HSE06 predicts that ZrO2 in Pca21 (-3% biaxial strain in the (010) plane) has a computed smallest direct gap of 5.869 eV, a hole effective mass (harmonic mean over directions) of 1.994 m₀, a ΔE vs. the undeformed cell of 27.11 meV atom⁻¹ and an average in-plane normal stress (+ tensile, − compressive) of -12.81 GPa. Measurements on unstrained ZrO2 (monoclinic, P21/c) find a smallest direct gap of 5.3 eV (electron energy loss spectroscopy).

evGW0@r2SCAN gives rhombohedral RbBaSrO6Br in R3m, no. 160 a computed smallest direct gap of 3.836 eV.

evGW0@PBEsol predicts that monoclinic YSeO3F in P2_1/m, no. 11 (-0.75% axial strain in the [100] direction) has a computed smallest direct gap of 6.861 eV.

GW (G0W0 from HSE06) predicts that rhombohedral Mg2Zn2SSe3 in R3m, no. 160 has a computed smallest direct gap of 3.377 eV.

PBEsol gives tetragonal GeSi2 in I-4m2, no. 119 (-2.4% axial strain in the [001] direction) (remark: doubtful: the gap is so narrow that the bands may be crossed or inverted) a computed smallest direct gap of 0.247 eV.

PBEsol predicts that monoclinic Cd5Mg3S7Te in Cm, no. 8 has a computed smallest direct gap of 1.357 eV.

GLLB-SC predicts that monoclinic BaSbO3 in C2/m, no. 12 (+2.25% axial strain in the [001] direction) has a computed smallest direct gap of 2.618 eV. Measurements on unstrained BaSbO3 (breathing-distorted cubic perovskite, Fm-3m) find a smallest direct gap of 2.54 eV (powder, 300 K, diffuse reflectance spectroscopy).

HSE06+D3(BJ) predicts that monoclinic BiIn5S2Te7 in Cm, no. 8 (at the lattice parameters of BiSb5S2Te7) has a computed smallest direct gap of 0.842 eV.

TASK gives trigonal Pb3Zn3S2Se4 in P3m1, no. 156 a computed smallest direct gap of 1.626 eV.

r2SCAN gives monoclinic MgCu2In2S5 in Cm, no. 8 (+1.5% (010) biaxial strain) a computed smallest direct gap of 0.316 eV.

r2SCAN predicts that Ca2Al3GaTe8 in C2 has a computed smallest direct gap of 2.455 eV.

OFR2 predicts that tetragonal BaCaIn2Al2Te8 in P422, no. 89 (-3% (001) biaxial strain) has a computed smallest direct gap of 0.976 eV.

LDA gives ZrTiO4 in P21 a computed smallest direct gap of 2.626 eV. Experimentally, ZrTiO4 (alloy, Pbcn) has a band gap of 3.65 eV (diffuse reflectance at room temperature).

SCAN+rVV10 predicts that Cs5AuO2Te in P4/mmm (-0.75% uniaxial strain along [001]) has a computed smallest direct gap of 1.325 eV.

LDA gives Na2Li2SrP2 in R-3m a computed smallest direct gap of 1.104 eV.

rMGGAC predicts that Sr2SeS2 in C2/m has a computed smallest direct gap of 1.987 eV.